HSE06 predicts that Al$_{2}$In$_{2}$NSb$_{3}$ [P$\bar{4}$m2] has a density of states within about 0.2 eV of the Fermi level of 0.045 states/eV per atom, a shear modulus (Hill average) of 30.40 GPa, a Young's modulus (Hill average) of 78.57 GPa, an elastic constant C11 of 114.1 GPa, an elastic constant C12 of 31.91 GPa and an elastic constant C13 of 47.68 GPa.

r2SCAN gives BiP$_{2}$S$_{6}$Tl [P2$_{1}$] a volume of 25 Å³/atom. Experiment gives BiP2S6Tl (P21) a volume of 23.81 Å³/atom (273 K, diffraction).

r2SCAN+rVV10 with HSE06 band edges predicts that Se on Zn's site in Mg3ZnSe4 [P-43m] has a transition level above valence band (+2/+1) of 0.39 eV, a transition level below conduction band (+2/+1) of 2.86 eV, a transition level above valence band (+1/0) of 0.87 eV, a transition level below conduction band (+1/0) of 2.38 eV, a transition level above valence band (0/-1) of 2.21 eV and a transition level below conduction band (0/-1) of 1.04 eV.

r2SCAN predicts that Co$_{3}$Rh$_{2}$Ru$_{2}$(11$\bar{2}$0) [R3m] (3.9 Å film) (remark: doubtful) has a mean distance to the nearest neighbour of 2.407 Å, a distance between the film's outermost nuclei of 2.590 Å and a shortest distance between two atoms of 2.190 Å.

r2SCAN gives Au substituting for Mg (4-fold site) in Mg2TiO4 [P4122] (1 in 8) a substitution energy of 7.7 eV.

rVV10 predicts that a 2D slab of IrS$_{4}$Sn [P2/m] (2 layers) has a cleavage energy of 0.5 J/m2.

r2SCAN+rVV10 with HSE06 band edges predicts that the point defect Si$_{\mathrm{i}}$ in h-boron nitride has a transition level above valence band (-1/-2) of 4.81 eV and a transition level below conduction band (-1/-2) of 0.71 eV.

r2SCAN gives NiSn$_{2}$ [P$\bar{1}$] a permittivity at 633 nm (ε1) of -11 and a permittivity at 633 nm (ε2) of 23.

r2SCAN+rVV10 predicts that Ga$_{2}$Mg$_{2}$S$_{5}$ [P$\bar{3}$m1] (at 600 K) has a frequency below which heat is carried (50%) of 79 cm-1 and a frequency below which heat is carried (90%) of 151 cm-1.

r2SCAN+rVV10 predicts that PaRb$_{3}$Se$_{6}$Sr$_{2}$ [C2/m] has a volume of 33 Å³/atom.

r2SCAN gives Ga$_{3}$IrZr$_{2}$ [R$\bar{3}$m] a volume of 17 Å³/atom.

r2SCAN gives AgAl$_{2}$Ta [P4/mmm] a plasma frequency of 4.85 eV, a rms Fermi velocity of 7.80 ×10⁵ m/s, a resistivity times mean free path of 18.0 ×10⁻¹⁶ Ω m², a lowest plasma frequency of 4.68 eV, a highest plasma frequency of 5.18 eV and a resistivity times mean free path along best axis of 15.3 ×10⁻¹⁶ Ω m².